DFT results

Ca12Cu6In (Im-3) was studied in DFT-r2SCAN, where its electrons outside the atoms per formula unit equals 0.69.
The (100) surface of ZrMnGe2 (P4/nmm) (11.2 Å film) was studied in HISS (remark: doubtful), where its spin polarisation near the Fermi level equals -13.98 %.
Within r2SCAN+rVV10, CsRb2Bi2Cl9 (P-3m1) is found to have an electrons per atom (filled shells, Bi 6p) of 1.9, an electrons per atom (filled shells, Cl 3p) of 5.5 and a band centre from the valence band top (filled shells, Cl 3p) of -2.05 eV.
gold chloride (AuCl3) (P2_1/c) was studied in PET-MAD-S 1.6+D3(BJ) (machine-learned potential), where its volume equals 25.6 Å³ per atom. In the lab, it shows a volume of 26.81 Å³/atom (diffraction).
Within DFT-r2SCAN, yttrium tantalum carbide (YTa4C4) (I4/m) is found to have a mean Bader basin volume (Y) of 13.7 Å³, a mean Bader basin volume (Ta) of 13.7 Å³ and a mean Bader basin volume (C) of 12.5 Å³.
Within DFT-r2SCAN, the Cu-In-Ga compound CuInGa5 (P4/mmm) is found to have a quadrupole coupling size (In) of 127 MHz and a highest NQR line (In) of 21.2 MHz.
Within DFT-r2SCAN, recoil-free γ-ray resonance absorption by iridium-193 in calcium iridium zinc boride (CaIr2Zn2B) (P4/mmm) is found to have an isomer shift against Ir metal (Ir) of -0.13 mm/s.
zirconium silicide (Zr10Si7) (P-31m) was studied in DFT-r2SCAN, where its reflectance (450 nm) equals 45 %, its reflectance (550 nm) equals 47 %, its reflectance (633 nm) equals 48 % and its reflectance (650 nm) equals 48 %.